First-principles data

* ordered ZnS0.4Se0.6 in I-4m2, tetragonal, +1.5% biaxial strain in the (100) plane, other dimensions held: PET-OMAD-S (machine-learned potential) energy difference ΔE with respect to the unstrained lattice 4.532 meV/atom, average in-plane stress (tensile positive) 2.229 GPa
* zincblende cadmium telluride, -2% uniaxial strain along [111]: revTPSS effective mass of electrons 0.08 m₀; vs experimental value: unstrained CdTe (zincblende, F-43m): electron mass 0.1 m_e (300 K)
* magnesium tin phosphide (MgSnP2) in I-42d, tetragonal, (110) surface plane, 6.3 Å film: PBEsol (remark: doubtful: it includes the strain energy of another functional's geometry) surface formation energy 0.82 J/m²
* manganese thorium selenide (MnThSe3) in Cmcm, orthorhombic: r2SCAN+rVV10 crystallographic density D_x 7.32 g/cc, ΔE vs. competing phases -1 meV/atom, cohesive energy E_c 5.20 eV atom⁻¹
* nickel manganese fluoride (Ni3Mn2F10) in C2/m, monoclinic: PBE crystallographic density D_x 4.39 g/cc, ΔE vs. competing phases 66 meV/atom, cohesive energy E_c 4.17 eV atom⁻¹
* Ba3SbI3 in Pm-3m, cubic: HSE06 calculated VBM–CBM gap 1.39 eV
* NaSi2H in P3m1, trigonal: r2SCAN+rVV10 average volume per atom 17.1 Å³/atom
* NaCl-type barium sulfide, -1% biaxial strain in the (001) plane: PBE+D3(BJ) average volume per atom 31.9 Å³/atom; vs experimental value: unstrained BaS (Fm-3m): volume 32.58 Å³/atom (diffraction)
* Na2Te in Fm-3m, -1.6% uniaxial strain along [110]: HSE06@PBE calculated lowest direct bandgap 2.820 eV
* RhCuIn2 intermetallic in P4/mmm, tetragonal: PBEsol lowest zone-center optical phonon frequency (negative if imaginary) 102.9 1/cm
* wurtzite zinc selenide in P63mc, hexagonal: LDA average volume per atom 21.7 Å³/atom; vs experimental value: volume 22.39 Å³/atom (diffraction)
* Al5C3N in R-3m, rhombohedral, no spin: r2SCAN average volume per atom 11.3 Å³/atom; vs experimental value: Al5C3N (P63mc): volume 11.22 Å³/atom (diffraction)
* ThCr2Si2-type Co2SrSi2: PBEsol (remark: without LO-TO splitting) maximum zone-center phonon frequency (no LO-TO splitting) 400 1/cm
* α-germanium telluride in R3m, rhombohedral: PBE average volume per atom 28.4 Å³/atom; vs experimental value: GeTe (Fm-3m): volume 27.27 Å³/atom (diffraction)
* MoSeTe, 2D slab, two layers, parallel, Te over Mo: vdW-DF bilayer E_bind per unit area 0.260 J/m²
* gallium aluminum nitride (Ga2AlN3) in I-4m2, tetragonal: PBEsol average volume per atom 11.1 Å³/atom
* potassium lanthanum sulfide in R-3m, rhombohedral, at 4.5 GPa: PET-OMat-S (machine-learned potential) average volume per atom 26.7 Å³/atom; vs experimental value: KLaS2 (R-3m) at ambient pressure: volume 28.79 Å³/atom (300 K, diffraction)
* Ta2RuPt intermetallic in I4/mmm, tetragonal: r2SCAN lowest zone-center optical phonon frequency (negative if imaginary) 111.1 1/cm
* terbium copper antimonide (TbCuSb2) in P4/nmm, tetragonal: r2SCAN formation energy -0.71 eV atom⁻¹
* ReSiB in Pnma, orthorhombic: r2SCAN average volume per atom 11.3 Å³/atom
* D022 titanium trialuminide in I4/mmm, tetragonal, at 1.5 GPa: PBEsol lattice parameter a 3.799 Å, length of lattice vector c 8.517 Å, crystallographic density D_x 3.479 g/cc, mean nearest-neighbour distance 2.687 Å, d_min(Al–first shell) 2.687 Å, maximum first-shell bond length around aluminum 2.854 Å; vs experimental value: TiAl3 (D022, I4/mmm) at ambient pressure: a = 3.83, c = 8.57 Å; TiAl3 (I4/mmm) at ambient pressure: density 3.4 g/cm³
* SrHgSe2 in Pmc21: r2SCAN+rVV10 crystallographic density D_x 6.56 g/cc, ΔE vs. competing phases 15 meV/atom, cohesive energy E_c 3.33 eV atom⁻¹
* cerium ruthenium nitride (Ce2RuN4) in I4/mmm, tetragonal: r2SCAN average volume per atom 13.7 Å³/atom
* half-Heusler SnPdZr, temperature: 300: PET-OMAD, anharmonic (SCPH), on a structure that the potential relaxed and DFT didn't minimum static SCPH frequency in the supercell at 300 K with a machine-learning interatomic potential 52 1/cm, lowest cell-doubling ω_static (SCPH, 300 K, MLIP) 81 1/cm, lowest static optical phonon frequency at Γ, if that mode is polar (SCPH, ML potential, 300 K) 171 1/cm, anharmonicity metric σ_A (MLFF-based SCPH, T = 300 K) 0.16, vibrational free energy at 300 K from SCPH with a machine-learned potential -28.5 meV/atom, minimum T with no imaginary phonon modes (SCPH + MLIP) 0.0 K